First-principles data

formula; space group; system; functional; remark; result; experimental value
orthorhombic GeSi8Sn; Imm2, orthorhombic; uniaxially strained by +2% along [001], zero transverse strain; r²SCAN; -; calculated electronic band gap 0.48 eV; -
rhombohedral AsLa2Te; R-3m, rhombohedral; biaxially strained by +0.5% in the (11-20) plane; LDA; -; "electronic DOS in a window of about ±0.2 eV centered on the Fermi energy 0.387 states/eV per atom; avg. Fermi velocity v_F 6.276 10⁵ m/s; ΔE vs. the undeformed cell 0.610 meV/atom; avg. in-plane stress (+ = tension) 0.651 GPa"; -
InGaZnO4; P2/m; Mg on Zn's site next to a vacancy of In, an ordered alloy; HSE06; "Mg_Zn–v_In(-3) can rearrange into a lower defect; Mg_Zn–v_In can rearrange into a lower defect"; pairing energy for n-type limit, E_F = E_c (energy cost of separating the pair) -0.04 eV; -
tetragonal Ga2NiO4; P4_122, tetragonal; -; r2SCAN+U; without LO-TO splitting; ω_max(Γ) 732 cm-1; -
monoclinic KNdO3Pd; C2/m, monoclinic; -; GW (G₀W₀@r2SCAN); 4f levels left out; "calculated direct gap E_g^dir 2.76 eV; QP renormalization factor Z_VBM 0.73; quasiparticle residue at the bottom of the conduction band 0.75"; -
monoclinic Au2Cs3RbSb2; Pm, monoclinic; -; r2SCAN+rVV10; -; formation energy per atom -0.61 eV/atom; -
tetragonal GeIn2PdSr; I4mm, tetragonal; -; r²SCAN; -; "orbital-resolved DOS at E_F for Sr 4d (eV⁻¹ per Sr atom) 0.27; orbital-resolved DOS at E_F for Pd 4d (eV⁻¹ per Pd atom) 0.20; orbital-resolved DOS at E_F for In 5s (eV⁻¹ per In atom) 0.095; orbital-resolved DOS at E_F for In 5p (eV⁻¹ per In atom) 0.25; orbital-resolved DOS at E_F for Ge 4s (eV⁻¹ per Ge atom) 0.017; orbital-resolved DOS at E_F for Ge 4p (eV⁻¹ per Ge atom) 0.42"; -
tetragonal Cu2S4TiZn; I-42m, tetragonal; -; r2SCAN + SOC; -; r2SCAN-calculated gap including spin-orbit effects 0.75 eV; -
ThBi2; Pnma; -; r²SCAN; -; V/N 32.4 Å³/atom; ThBi2 (P4/nmm): volume = 31.27 Å³/atom (diffraction)
crystalline Cu/amorphous Al2O3 interface, with 4.5 interfacial O atoms per nm²; -; -; r²SCAN; "a learned potential made the glass; this method failed its lab check"; effective gate work function φ_m,eff 5.934 eV; -
trigonal SSe7Sn2V2; P3m1, trigonal; -; PBEsol+DMFT; -; "maximum long-time d-shell magnetic moment in the paramagnetic phase 0.798 Bohr magnetons; max. instantaneous d moment 1.986 Bohr magnetons; effective mass enhancement 1.586"; -
hexagonal B2LaMgNi8; P6/mmm, hexagonal; -; r²SCAN; -; "11 component of the elastic stiffness tensor in Voigt notation 244 GPa; 12 component of the elastic stiffness tensor in Voigt notation 122 GPa; 13 component of the elastic stiffness tensor in Voigt notation 103 GPa; 33 component of the elastic stiffness tensor in Voigt notation 317 GPa; 44 component of the elastic stiffness tensor in Voigt notation 76.4 GPa"; -